Simulation summary

Crystal; Space group; Method; Remark; Result; measured
monoclinic nickel tungsten oxide; -; DFT-HSE06; -; calculated direct gap Eg^dir 4.19 eV; NiWO4 (P2/c): smallest direct gap 3.0 eV (nanostructure, UV-Vis-NIR absorbance)
Ba2ZnHfTe5; Cmc21; DFT-HSE06; -; "calculated direct gap Eg^dir 0.86 eV; calculated Eg^SOC 0.52 eV; calculated direct band gap with SOC 0.60 eV"; -
yttrium oxyborate; Cmc2_1; DFT-HSE06; -; "calculated direct gap Eg^dir 6.14 eV; calculated Eg^SOC 6.09 eV"; -
Ni3MnO4; I4/mmm; r2SCAN+U; -; calculated direct gap Eg^dir 1.94 eV; -
KPrCr2O8; P-3m1; DFT-r2SCAN; 4f levels left out; calculated direct gap Eg^dir 3.01 eV; -
C14H8N2O4; Pc; DFT-HSE06; -; "calculated direct gap Eg^dir 3.75 eV; calculated Eg^SOC 3.75 eV"; -
Ca2NiFeN2; Pmmm; DFT-HSE06; -; calculated direct gap Eg^dir 0.08 eV; -
MnZrO3; R-3; DFT-HSE06; -; calculated direct gap Eg^dir 4.68 eV; -